{"formula": "cubic Y12Co6Te", "sg": "Im-3, No. 204", "xc": "r2SCAN", "bulk modulus B [GPa]": 52}
{"formula": "amorphous La0.8Zn0.2O1.4 on GaN", "xc": "r2SCAN with hybrid band edges", "remark": "a learned potential made the glass; this method failed a lab check: barrier for electrons", "conduction band lineup (La0.8Zn0.2O1.4 measured from GaN) [eV]": 1.428}
{"formula": "RbBe2BO3F2", "sg": "R32", "xc": "PBEsol", "average volume per atom [Å³ per atom]": 12.6, "experiment": "volume 12.53 Å³/atom (293 K, diffraction)"}
{"formula": "orthorhombic K2CaMgP2", "sg": "Ibam, No. 72", "xc": "r2SCAN+rVV10", "mean Bader atomic volume of potassium [Å³]": 24.1, "mean Bader atomic volume of calcium [Å³]": 14.9, "mean Bader atomic volume of magnesium [Å³]": 7.0, "mean Bader atomic volume of phosphorus [Å³]": 47.9}